Calculated properties

Formula  Space group  Case  observed  Functional  Remark  Result
CuNbO3F  P-1  -  -  DFT (r2SCAN)  -  crystal density 4.95 g cm⁻³; cohesive energy per atom 5.58 eV atom⁻¹
MgPd₂Ga  Fm3̄m  -  -  DFT (PBEsol)  -  ΔH_f -0.72 eV atom⁻¹
NbMo₂  P3̄m1  under biaxial strain of +1.2% in the (0001) plane  -  PET-OMAD-S (machine-learned potential)  -  min. optical phonon freq. at Γ (imag. as negative) 181.8 cm⁻¹
Ba₂MnSnO₆  P3̄m1  +1% uniaxial strain parallel to [0001]  -  RPBE  -  maximum site-projected spin moment 2.766 μ_B
ZB GaAs  -  external pressure of 1 GPa  GaAs (F-43m) at ambient pressure: volume = 22.59 Å³/atom (diffraction)  DFT (r2SCAN)  -  mean atomic volume 22.5 Å³/atom
calcium in Ga₂₀In₁₆N₃₆ of thickness 10 nm  -  -  -  VASP (HSE06 on PBE+U geometries)  -  defect level position above E_v 0.4797 eV; classical barrier for electron capture 0.390 eV; log10 of the Shockley–Read–Hall lifetime -4.77 s; log10 internal QE at 10 A/cm^2 drive 1.91 %
RbLiGeF₆  F4̄3m  -  -  hybrid DFT (HSE06)  -  calculated band-gap energy 8.59 eV
GeSb₂S₄  -  2D form, bilayer, 0° twist, S atop Ge  -  rev-vdW-DF2  -  interlayer binding energy E_b of the two sheets 0.296 J/m^2
RaAcPt₂  P2₁/m  -  -  r2SCAN with the coupling to phonons  -  r2SCAN Sommerfeld coefficient 5.01 mJ/(mol K²)
CsCl-type YAg  -  -  -  PET-OMAD-S (machine-learned potential)  without LO-TO splitting  maximum zone-center phonon frequency (no LO-TO splitting) 126 cm⁻¹
HgAu₂SnTe₄  Pc  -  -  r2SCAN+rVV10  -  G-modulus 7 GPa; elastic modulus 19 GPa
RbCuCl₂F  I4/mcm  -  -  DFT (r2SCAN)  -  mean atomic volume 21.7 Å³/atom
Gd₃CHSe₂  P6₃/mmc  -  -  DFT (PBE)  -  crystal density 7.85 g cm⁻³; energy above the lowest-energy combination of other phases 19 meV/atom; cohesive energy per atom 5.02 eV atom⁻¹
PbTiO₃  P4mm  under biaxial strain of +1.5% in the (001) plane  -  DFT (PBEsol)  -  min. optical phonon freq. at Γ (imag. as negative) 55.97 cm⁻¹
RbK₂Mn₂F₇  I4/mmm  -  -  PBEsol+DMFT at 600 K  -  spectral weight on magnetic ions normalised to the total at the poorer edge of the DMFT energy gap, assigned 0 if there is no gap or a broad band sets it 60 %; DMFT average long-lived local moment per Mn atom 4.9 μ_B
AsOI  P21  -  -  hybrid DFT (HSE06)  -  calculated band-gap energy 1.92 eV
InGaN2  P3m1  on the lattice of InAlN2  -  DFT (PBEsol)  -  min. optical phonon freq. at Γ (imag. as negative) 100.6 cm⁻¹
BiUO₄  R3̄m  -  -  r2SCAN+U  -  maximum local moment m_max 0.90 μ_B; magnetisation μ_0M 0.14 T; E(lowest non-FM order) − E(FM) 1 meV per magnetic atom
tetragonal GeO₂  -  TiO2 (rutile) type input geometry  volume = 9.21 Å³/atom (diffraction)  DFT (LDA)  -  mean atomic volume 9.1 Å³/atom
NaSrBN₂  Aem2  -  -  hybrid DFT (HSE06)  -  calculated direct band gap 3.63 eV
Ge3Si  P63mc  -2.4% biaxial strain in the (0001) plane, other dimensions held  -  MACE-MPA-0 (machine-learned potential)  without LO-TO splitting  maximum zone-center phonon frequency (no LO-TO splitting) 370 cm⁻¹
gamma-CuBr  F4̄3m  external pressure of 1 GPa  CuBr (sphalerite, F-43m) at ambient pressure: density = 5.06 g/cm³; CuBr (zinc blende, F-43m) at ambient pressure: a = 5.69 Å (300 K, X-ray diffraction)  DFT (PBEsol)  -  a 5.557 Å; crystal density 5.552 g cm⁻³; mean NN distance 2.406 Å; shortest Cu–neighbor distance in the first coordination shell 2.406 Å; distance from Cu to its farthest first-shell neighbor 2.406 Å; volume change -1.689 %
brucite Mg(OH)₂  P3̄m1  -  -  evGW0 from r2SCAN  -  minimum direct band gap (evGW0) 8.69 eV
LuCo₄B₄  P4₂/nmc  -  -  DFT (r2SCAN)  -  crystal density 8.89 g cm⁻³; DOS(E_F) 0.30 per eV per atom